According to r²SCAN, Na3AlRu2Si2O12 (I41/acd) has a theoretical band gap E_g of 0.93 eV. At the r²SCAN level, Sc2Ir3Al9 (C2/c, #15) shows a theoretical band gap E_g of 0.00 eV. At the DD-r2SCANH with spin-orbit coupling level, Ag2InAlSe4 (I-4) shows a theoretical band gap E_g of 1.84 eV. At the r2SCAN+rVV10 level, AlSnSe2 (I4/mcm, #140) shows a theoretical band gap E_g of 0.00 eV. According to r2SCAN+rVV10, germanium monosulfide (Imm2, #44) has a theoretical band gap E_g of 0.46 eV. Experimentally, GeS (phase not stated) has a band gap of 1.65 eV (direct). According to HSE, Mg4TaPN6 (Cm, #8) has a theoretical band gap E_g of 3.91 eV. According to HSE, Mg2ZrPbO6 (R3) (+3% biaxial strain in the (0001) plane, other dimensions held) has a theoretical band gap E_g of 3.64 eV. At the HSE level, Sc4RhIn (P4/mmm, #123) shows a theoretical band gap E_g of 0.00 eV. At the r²SCAN level, WCrNi14 (P4/mmm, #123) shows a theoretical band gap E_g of 0.00 eV. According to r2SCAN+rVV10, Li2Si (R-3m, #166) has a theoretical band gap E_g of 0.00 eV. According to r2SCAN+rVV10, AgSn2GeTe4 (P2/m, #10) has a theoretical band gap E_g of 0.00 eV. According to r²SCAN, AuGaSe2 (P4_2/m, #84) (-1% equibiaxial strain in (110)) has a theoretical band gap E_g of 2.39 eV. At the DFT-LDA level, IrRh5Ni3 (P31m, #157) shows a theoretical band gap E_g of 0.00 eV. At the r²SCAN level, kesterite copper zinc germanium selenide shows a theoretical band gap E_g of 0.29 eV. In the lab, it shows a band gap of 1.38 eV (powder, diffuse reflectance). According to r2SCANh, CuCd4O5 (I4/m, #87) has a theoretical band gap E_g of 0.40 eV. According to r²SCAN, Hg2Pb3SnS6 (P3m1) has a theoretical band gap E_g of 0.27 eV. According to HSE, Ta3SeI7 (P63mc) has a theoretical band gap E_g of 1.25 eV. According to MS1, Pb2FeNbO6 (Fm-3m, #225) (remark: not the ground state; doubtful: the cell isn't fully relaxed) has a theoretical band gap E_g of 0.00 eV. Measurements on PbFe0.5Nb0.5O3 (perovskite, Cm) find a band gap of 2.55 eV (powder, UV-Vis spectroscopy). At the HSE level, CrVTe4 (C2/m, #12) shows a theoretical band gap E_g of 0.00 eV. According to evGW@r2SCAN, LaAlWO6 (P312, #149) has a theoretical band gap E_g of 5.62 eV. At the HSE level, B2Al4Sb3As3 (P3m1) shows a theoretical band gap E_g of 0.67 eV. At the HSE level, magnesium germanium phosphide (I-42d, #122) (ε_biax = +2% in the (100) plane, all other strains zero) shows a theoretical band gap E_g of 2.21 eV. In experiments on unstrained MgGeP2 (sphalerite, F-43m), the band gap is 2.0 eV. At the PBEsol+D3(BJ) level, Zn2GeSiP4 (I-4) (on the lattice of Zn2GeSiAs4) shows a theoretical band gap E_g of 0.97 eV. At the HSE level, TiFeIrZn (F-43m, #216) (tetrahedral magnetic structure) shows a theoretical band gap E_g of 0.00 eV. At the r2SCAN+rVV10 level, Y4Bi2PTe (P2/m, #10) shows a theoretical band gap E_g of 0.00 eV. At the HSE level, Al3BC3 (Pnma, #62) shows a theoretical band gap E_g of 2.55 eV. At the r2SCAN+D4 level, ordered SiTe1.5S0.5 (Cm, #8) shows a theoretical band gap E_g of 0.96 eV. According to HSE, HMnOF (Cmc2_1, #36) has a theoretical band gap E_g of 3.88 eV. At the DFT-LDA level, YRu2Cd3 (P6/mmm, #191) (P = 5 GPa) shows a theoretical band gap E_g of 0.00 eV. At the HSE level, GdLuCu2O2Te2 (P4mm, #99) shows a theoretical band gap E_g of 2.05 eV. According to DFT-LDA, Hg3Be2Se4Te (R3m, #160) has a theoretical band gap E_g of 0.00 eV. At the r2SCAN-L level, Sr2Ca2As2S (I4/mmm, #139) shows a theoretical band gap E_g of 1.15 eV.